## AlNaO₈Si₃ (P2₁), element: Na
a learned potential, harmonic, on a structure that the potential relaxed and DFT didn't results
ω_upper/ω_lower of the lowest phonon gap (MLIP, 1 if none): 1.14
zero-point vibrational energy (ZPVE) from a machine-learning interatomic potential: 97.3 meV per atom
vibrational entropy at 298 K from a machine-learning potential: 199 J/(mol K)
average vibrational frequency of Na from a machine-learning potential: 161 1/cm
1D u_rms (Na, 298 K, ML potential): 0.158 Å
lab value: Na2Al2Si6O16 (phase not stated): standard entropy = 420.1 J/(mol K) (298 K)

## HfZr (P-6m2)
PBEsol, quasi-harmonic to first order, at constant pressure results
PBEsol specific heat at constant pressure at 300 K: 50.2 J/(mol K)

## B2 MoW
PBEsol results
mean coefficient of linear thermal expansion at T = 300 K: 4.677 10⁻⁶/K
Grüneisen constant γ at 300 K: 1.680
C_p at 300 K: 47.70 J/(mol K)
entropy at 298.15 K: 61.22 J/(mol K)

## HfN₂Zr (R-3m)
PET-OMAD-S (machine-learned potential) results
minimum optical phonon frequency ω_min at the Γ point (imaginary modes negative): 146.1 1/cm
mean coefficient of linear thermal expansion at T = 300 K: 6.257 10⁻⁶/K
linear thermal expansivity normal to the c-axis at 300 K: 8.898 10⁻⁶/K
linear expansion coefficient α_∥c at 300 K: 0.976 10⁻⁶/K
Grüneisen constant γ at 300 K: 1.690
C_p at 300 K: 79.12 J/(mol K)

## KNaO₄S (P3)
a learned potential, harmonic, at constant volume, on a structure that the potential relaxed and DFT didn't results
harmonic phonon heat capacity at 298 K calculated with a machine-learned potential: 123.2 J/(mol K)

## CaMgGe2O6 (R-3)
PET-OMAD-S (machine-learned potential) results
minimum optical phonon frequency ω_min at the Γ point (imaginary modes negative): 150.2 1/cm
mean coefficient of linear thermal expansion at T = 300 K: 6.202 10⁻⁶/K
linear thermal expansivity normal to the c-axis at 300 K: 6.978 10⁻⁶/K
linear expansion coefficient α_∥c at 300 K: 4.652 10⁻⁶/K
Grüneisen constant γ at 300 K: 0.796
C_p at 300 K: 185.2 J/(mol K)

## EuCl2 (Fm-3m)
harmonic phonons (r2SCAN+rVV10, with PBE+U's Born charges) results
upper-to-lower edge frequency ratio of the lowest phonon band gap (r2SCAN, 1 if no gap): 1
phonon zero-point energy computed with the r2SCAN functional: 24.6 meV per atom
r2SCAN vibrational entropy at 298 K: 118.5 J/(mol K)
harmonic vibrational heat capacity at 298 K calculated with r2SCAN: 72.0 J/(mol K)
lab value: EuCl2 (Pnma): heat capacity = 75.21 J/(mol K) (298 K, adiabatic calorimetry)

## Cu₂GaZn (Pnma)
a learned potential, quasi-harmonic to first order, at constant pressure, on a structure that the potential relaxed and DFT didn't results
molar heat capacity C_p at 300 K using a machine-learning force field: 99.2 J/(mol K)

## LuOF (lutetium oxyfluoride) (F-43m)
PBEsol, harmonic results
PBEsol first phonon gap edge ratio (upper/lower, 1 if gapless): 1
ZPE (PBEsol): 53.7 meV per atom
phonon entropy at 298 K calculated with the PBEsol functional: 69.0 J/(mol K)
constant-volume heat capacity at 298 K (PBEsol, harmonic approximation): 62.4 J/(mol K)

## AlAsGa₂P₂ (I-4m2)
PET-OMAD-S (machine-learned potential) results
minimum optical phonon frequency ω_min at the Γ point (imaginary modes negative): 79.22 1/cm
mean coefficient of linear thermal expansion at T = 300 K: 4.673 10⁻⁶/K
Grüneisen constant γ at 300 K: 0.604
C_p at 300 K: 132.48 J/(mol K)
entropy at 298.15 K: 164.04 J/(mol K)

## BaNNbO₂ (P4mm)
a learned potential, harmonic, on a structure that the potential relaxed and DFT didn't results
ω_upper/ω_lower of the lowest phonon gap (MLIP, 1 if none): 1.07
zero-point vibrational energy (ZPVE) from a machine-learning interatomic potential: 60.7 meV per atom
vibrational entropy at 298 K from a machine-learning potential: 111.5 J/(mol K)

## B₄MgTc (Pbam)
a learned potential, quasi-harmonic to first order, at constant pressure, on a structure that the potential relaxed and DFT didn't results
molar heat capacity C_p at 300 K using a machine-learning force field: 97.2 J/(mol K)

## Ga₂PSb (P-4m2)
PBEsol results
entropy at 298.15 K: 131.48 J/(mol K)

## La₂O₂Se (lanthanum oxyselenide) (P-3m1), temperature: 300
PET-OMat, anharmonic (SCPH), at 300 K, on a structure that the potential relaxed and DFT didn't results
equilibrium volume at 300 K (SCPH, MLIP): 21.15 Å³ per atom
SCPH vibrational entropy S_vib at 300 K (MLIP): 151.0 J/(mol K)
lab value: volume = 20.44 Å³/atom (diffraction)

## Ta2VB6 (R-3m)
PET-OMAD-S (machine-learned potential) results
mean coefficient of linear thermal expansion at T = 300 K: 6.974 10⁻⁶/K
Grüneisen constant γ at 300 K: 1.688
C_p at 300 K: 147.24 J/(mol K)
entropy at 298.15 K: 127.62 J/(mol K)

## AgLiTe (P4/nmm)
PBEsol, quasi-harmonic to first order, at constant pressure, with the electrons' part, if any results
PBEsol specific heat at constant pressure at 300 K: 76.2 J/(mol K)

## Co₂Nb₄O₁₃ (C2/m)
PBEsol, quasi-harmonic to first order, at constant pressure results
PBEsol specific heat at constant pressure at 300 K: 352 J/(mol K)

## Y2Au2Sn (P42/mnm)
PBEsol, harmonic, at constant volume results
constant-volume heat capacity at 298 K (PBEsol, harmonic approximation): 121.5 J/(mol K)

## BiO₄Pa (I4₁/amd)
r2SCAN, harmonic results
upper-to-lower edge frequency ratio of the lowest phonon band gap (r2SCAN, 1 if no gap): 1.02
phonon zero-point energy computed with the r2SCAN functional: 51.8 meV per atom
r2SCAN vibrational entropy at 298 K: 152.4 J/(mol K)

## CdMgSe₂ (P3m1)
PBEsol results
minimum optical phonon frequency ω_min at the Γ point (imaginary modes negative): 29.06 1/cm
mean coefficient of linear thermal expansion at T = 300 K: 3.581 10⁻⁶/K
linear thermal expansivity normal to the c-axis at 300 K: 4.224 10⁻⁶/K
linear expansion coefficient α_∥c at 300 K: 2.295 10⁻⁶/K
Grüneisen constant γ at 300 K: 0.372
C_p at 300 K: 94.32 J/(mol K)

## ScAu2 (I4/mmm)
PBEsol results
entropy at 298.15 K: 121.41 J/(mol K)

## calcite-type AlBO3 (R-3c)
PET-OMAD, quasi-harmonic to first order, at constant pressure (on a structure that the potential relaxed and DFT didn't) results
molar heat capacity C_p at 300 K using a machine-learning force field: 73.5 J/(mol K)

## NiRhO4 (P2/m), double counting: following, kelvin: 600
PBEsol+DMFT at 600 K results
magnetic-ion character at the poorer band edge in DMFT, set to 0 if gapless or if a wide band determines the gap: 0.0 %
electronic heat capacity coefficient by DMFT: 21.0 mJ/(mol K²)

## AgCl₂Na (P4/mmm)
LDA results
mean coefficient of linear thermal expansion at T = 300 K: 26.53 10⁻⁶/K
Grüneisen constant γ at 300 K: 1.992
C_p at 300 K: 100.28 J/(mol K)
entropy at 298.15 K: 158.48 J/(mol K)